With r2SCAN, we obtain for UCuPO (#129) a volume of 14.8 Å3/atom. When it is measured, the volume is 14.70 Å³/atom (153 K, diffraction).
With PBEsol, we obtain for NaZr₂Se₃ (#187) a volume of 21.0 Å3/atom.
With r²SCAN+rVV10, we obtain for Sr₂ZrCl₈ (#15) a volume of 29.1 Å3/atom.
With r2SCAN, we obtain for LiCo₃Rh₄ (#187) a volume of 12.7 Å3/atom.
Calculations on LiMgGe (#59) with PBEsol yield a volume of 17.2 Å3/atom.
With PBE, we obtain for CsCl-type LuPd (Pm-3m) a volume of 20.5 Å3/atom. Experimentally, it has a volume of 19.91 Å³/atom (diffraction).
With r2SCAN, we obtain for ZrTa₂Tc₂Ru (#65) a volume of 16.4 Å3/atom.
Calculations on rock-salt CsCl (Fm-3m) with PBEsol yield a volume of 41.1 Å3/atom. Experimentally, it has a volume of 43.24 Å³/atom (diffraction).
With r2SCAN, we obtain for Ac₂NiPd (#51) a volume of 26.9 Å3/atom.
Calculations on LiGdSiS4 (I222) with r2SCAN yield a volume of 20.7 Å3/atom.
With PBE, we obtain for rock-salt rubidium bromide (#225) a volume of 43.3 Å3/atom. In experiments on it, the volume is 40.65 Å³/atom (diffraction).
Calculations on LiSrPo₃ (#63) with PBEsol yield a volume of 31.8 Å3/atom.